Computed values

Calculations on Na2Sr3CaZn5Si5 (R3m) with r2SCAN+rVV10 yield an average volume per atom of 22.3 A^3/atom. Calculations on Ni2In-type NiMnSi with HISS yield a net magnetic moment μ of 1.32 Bohr magnetons per atom. As measured, NiMnSi (Pnma) has a saturation moment per atom of 0.8733 μB (saturation magnetization).